GGA-PBEsol predicts that Pt2Al3 (space group P-3m1) has a ρλ product along [001] of 27.33 10⁻¹⁶ Ω m².
PET-OMat-S (machine-learned potential) gives V3C2F (space group P-4m2) (+2.4% biaxial strain in the (001) plane) a total energy per atom referenced to zero strain of 537.1 meV atom⁻¹ and an average of the two in-plane principal stresses (tension taken as positive) of 6.887 GPa.
r²SCAN predicts that CaBeO2 (space group I-42d) has a crystal density of 3.33 g/cc, an energy relative to the most stable decomposition products of 186 meV atom⁻¹ and an E_coh per atom of 5.80 eV/atom.
r²SCAN gives Cs2BiBS4 (space group C2/m) a computed minimum vertical gap between the valence and conduction bands of 1.92 eV.
HSE predicts that AuSbTe (space group C2/c) has a computed band gap of 0.51 eV.
r²SCAN gives TbAlGeTe (space group P3m1) (remark: 4f moments left out) a magnetization M of 0.00 Bohr magnetons per atom.
r²SCAN with independent particles and G0W0's gap, where absorption reaches 1 per μm predicts that LiTaMoO6 (space group P31c) (gap: G0W0, wavelength: 285, thickness: 500) (remark: by direct transitions alone, 0.05 eV above the indirect gap) has an E(α = 1 μm⁻¹) of 3.73 eV.
r²SCAN+D4 predicts that HfSbTe (space group Immm) (wavelength: 633, thickness: 10) has a lowest principal plasma energy of 0.92 eV, a reflectivity at 633 nm of 47 %, a localised surface plasmon Q factor (−ε1/ε2) for 633 nm light of 0.00, a L* colour parameter of 73, a redness (a*) of 1 and a b* component in CIE L*a*b* color space of 4.
r²SCAN gives RuAu (space group P-6m2) an E_f of 0.55 eV/atom.
r²SCAN predicts that layered LiRhO2 (temperature: 300, grain: 20) has a r2SCAN Boltzmann-transport lattice thermal conductivity κl along the best-conducting direction at 300 K of 8.37 W/m-K, an average lattice thermal conductivity κL at 300 K without isotope scattering (Boltzmann transport equation, r2SCAN) of 6.55 W/m-K, a proportion of heat-carrying phonon scattering due to four-phonon interactions in an r2SCAN BTE calculation at 300 K of 32 % and a phonon MFP at 50% of cumulative κL at 300 K from the Boltzmann transport equation with r2SCAN of 7.9 nm.
r²SCAN linear response, mean field gives Sr2CrOsO6 (space group I4/m) (transition: Curie) a Curie temperature TC in the mean-field approximation (linear-response method) of 794 K.
GGA-PBEsol gives HfWCN (space group P3m1) a lowest ω_opt(Γ) (< 0 if imaginary) of 125.0 cm^-1.
GGA-PBE predicts that cubic ZnSe (-2% uniaxial strain along [001]) has a conduction-band effective mass of 0.09 m0. Experimentally, unstrained ZnSe (F-43m) has an electron mass of 0.17 m_e.
r²SCAN+U gives Na3Cu2Fe2O8 (space group Pm) (remark: the magnetic order is undecided) a largest atomic magnetic moment of 3.92 μB, a saturation magnetization of 0.21 T, an abs((N_↑ − N_↓)/(N_↑ + N_↓)) at EF of 100 % and an energy of the lowest non-ferromagnetic order relative to the ferromagnetic state of -4 meV per magnetic atom.
GGA-PBEsol predicts that GaAlN2 (space group P-4m2) has a C13 of 153.7 GPa, a C33 of 274.0 GPa, a C44 of 164.6 GPa, a νH of 0.259, an empirical Vickers hardness estimate of 16.94 GPa and a vL (polycrystal) of 8.526 km/s.
r²SCAN+rVV10 gives TlZnGaS4 (space group I-4) an E_f of -0.64 eV/atom.
r²SCAN gives ThSe2 (space group Pnma) an electronic part of the relative permittivity (εel) of 9.79, a min. optical phonon freq. of 38 cm^-1, an ω_max(Γ) with LO–TO splitting of 226 cm^-1, a summed width of the hyperbolic frequency windows of 143 cm^-1 and a lowest IR-active phonon frequency of 58 cm^-1.
GW (G₀W₀@PBE) gives antifluorite Li2Te (-1.2% uniaxial strain along [111]) a computed band gap of 3.56 eV.
r²SCAN gives geikielite (MgTiO3) (space group R-3) a V/N of 10.2 A^3/atom. Measurements on it find a volume of 10.26 Å³/atom (diffraction).
Boltzmann transport at a constant relaxation time (r²SCAN's bands fitted to HSE06's, with spin-orbit coupling) gives SrCuSb (space group P63/mmc) (temperature: 600, bands: hse06, doping: 20) a Seebeck coefficient at 600 K and a hole concentration of 10²⁰ cm⁻³ in the constant relaxation time approximation of 77 μV K⁻¹, a p-type conductivity mass at 600 K and a doping level of 10²⁰ cm⁻³ of 0.25 m0, a complexity factor (p-type, 10²⁰ carriers/cm³, 600 K) of 1.2, a maximum p-type power factor at 600 K (τ = 10 fs) of 5.1 μW/(cm K²), a (S²σ)_max for hole doping along the highest-PF axis (CRTA, τ = 10 fs, T = 600 K) of 6.9 μW/(cm K²) and a p-type PF_best/PF_worst at 600 K and the optimal doping for the best axis of 4.2.
r²SCAN+rVV10 predicts that K2PdBr2Cl2 (space group C2) has a crystal density of 3.31 g/cc, an energy relative to the most stable decomposition products of 38 meV atom⁻¹ and an E_coh per atom of 3.15 eV/atom.
GGA-PBEsol gives β-Sn3N4 an E_f of 0.20 eV/atom.
PET-OMat-S (machine-learned potential) predicts that MoAlN2 (space group P3m1) has a C44 of 78.28 GPa, a νH of 0.345, a vL (polycrystal) of 7.448 km/s, an aggregate shear-wave velocity VS of 3.620 km/s and an elastic-constant Debye temperature TD of 539.4 K.
r²SCAN with independent particles and HSE06's gap, at long wavelengths gives Cs3P7 (space group P41) a Δn(ω→0) in the IPA of 0.014 and a long-wavelength refractive index (IPA) of 2.22.
r²SCAN predicts that Mg6TlIn2 (space group P-62m) has an E_f of -0.10 eV/atom.
r²SCAN+rVV10 predicts that TlSiH2Br (space group P21/m) has a V/N of 22.9 A^3/atom.
r²SCAN+rVV10 gives NaMnBi (space group P4/nmm) a crystal density of 6.18 g/cc, an energy relative to the most stable decomposition products of -79 meV atom⁻¹ and an E_coh per atom of 2.72 eV/atom.
RPBE+D3(BJ) gives w-AlN (+2% biaxial strain in the (0001) plane) a conduction-band effective mass of 0.41 m0.
HSE predicts that BiHg2BeF7 (space group P1) (remark: without LO-TO splitting) has a maximum zone-center phonon frequency (no LO-TO splitting) of 826 cm^-1.
r²SCAN+rVV10 predicts that CaSiH (space group R-3m) has a V/N of 17.5 A^3/atom.
PBE0@PBE gives 6H-SiC (+1.6% uniaxial strain along [0001]) a computed band gap of 3.49 eV. In the lab, unstrained SiC (6H, P63mc) shows a band gap of 3.0 eV (298 K).
GGA-PBE gives GdYIr3Ga (space group R3m) a crystal density of 13.53 g/cc, an energy relative to the most stable decomposition products of 14 meV atom⁻¹, an E_coh per atom of 6.22 eV/atom and a Fermi-level density of states of 0.55 per eV per atom.